First-principles data

| Compound | Space group | Case | Method | Remark | Result | experiment |
|---|---|---|---|---|---|---|
| ordered Sn₀.₅Si₀.₅O₂ | I4̄, no. 82 | -3.6% [100] uniaxial strain | HSE06 | - | lattice parameter c 7.976 Å; ρ 3.265 g cm⁻³; nearest-neighbor distance averaged over all atoms 1.671 Å; shortest center-to-vertex distance in the O coordination polyhedron 1.620 Å; longest O bond length in the first coordination shell 1.622 Å; mean strain normal to the load axis 0.271 % | - |
| Ca2Au2AsSb | P3m1 | - | PBEsol | doubtful | lattice parameter c 7.684 Å | - |
| Fe₅B₂Si | I4/mcm, no. 140 | +1.6% [100] uniaxial strain | r2SCAN | - | lattice parameter c 10.22 Å; ρ 6.872 g cm⁻³; nearest-neighbor distance averaged over all atoms 2.103 Å; shortest center-to-vertex distance in the B coordination polyhedron 1.851 Å; longest B bond length in the first coordination shell 2.255 Å; mean strain normal to the load axis -0.485 % | unstrained Fe5B2Si (tetragonal Cr5B3-type, I4/mcm): a = 5.556, c = 10.348 Å (X-ray powder diffraction) |
| ordered CdSn₀.₅Si₀.₅As₂ | I4̄2m, no. 121 | +2.4% [100] uniaxial strain | r2SCAN | - | lattice parameter c 12.20 Å; ρ 5.308 g cm⁻³; nearest-neighbor distance averaged over all atoms 2.483 Å; shortest center-to-vertex distance in the As coordination polyhedron 2.388 Å; longest As bond length in the first coordination shell 2.677 Å; mean strain normal to the load axis -0.842 % | - |
| Ca3LaFe4C4 | I4mm | -0.5% biaxial strain in the (100) plane | r2SCAN | - | lattice parameter c 16.30 Å; ρ 4.545 g cm⁻³; nearest-neighbor distance averaged over all atoms 2.232 Å; shortest center-to-vertex distance in the La coordination polyhedron 2.844 Å; longest La bond length in the first coordination shell 3.449 Å; out-of-plane strain ε_⊥ for the (100) orientation 0.058 % | - |